First-principles data

When RhPdAl2 in Fm-3m is calculated with r²SCAN, the mean atomic volume is 13.7 Å³/atom.
We ran r²SCAN+rVV10 on Hf3TeSe2S3 in Cm and found that its mean atomic volume is 25.4 Å³/atom.
When Ti2GeSi3 in C2 is calculated with r²SCAN, the mean atomic volume is 14.4 Å³/atom.
We ran PET-OMat-S (machine-learned potential) on wurtzite ZnS in P63mc and found that its mean atomic volume is 20.2 Å³/atom. In experiments on it, the volume is 19.81 Å³/atom (diffraction).
When Na2Te in Fm-3m is calculated with LDA, the mean atomic volume is 30.0 Å³/atom. As measured, it has a volume of 32.60 Å³/atom (diffraction).
When AlBP2 in P-4m2 is calculated with PET-OMat-S+D3(BJ) (machine-learned potential), the mean atomic volume is 15.6 Å³/atom.
When GeSi2 in I-4m2 is calculated with GFN1-xTB (tight binding), the mean atomic volume is 22.7 Å³/atom.
When SrCa2Tl3 in P4/mmm is calculated with r²SCAN, the mean atomic volume is 30.3 Å³/atom.
We ran r²SCAN on NaBe4N3 in P4/mmm and found that its mean atomic volume is 8.2 Å³/atom.
We ran r²SCAN on Fe5Sb4 in P63/mmc and found that its mean atomic volume is 17.7 Å³/atom.
We ran PBEsol on B2NP in P3m1 and found that its mean atomic volume is 8.7 Å³/atom.
When CuNi2F6 in P42/mnm is calculated with r²SCAN, the mean atomic volume is 11.0 Å³/atom.
When rock-salt NbC (at 3 GPa) is calculated with RPBE, the mean atomic volume is 11.3 Å³/atom. Experimentally, NbC (Fm-3m) at ambient pressure has a volume of 11.16 Å³/atom (diffraction).
We ran r²SCAN+rVV10 on ScSn3Cl9 in R-3 and found that its mean atomic volume is 27.6 Å³/atom.
We ran r²SCAN+rVV10 on Si2O3(OH)2·2H2O in Pna21 and found that its mean atomic volume is 11.7 Å³/atom.
When LiSc2RuC4 in Immm is calculated with r²SCAN, the mean atomic volume is 11.2 Å³/atom.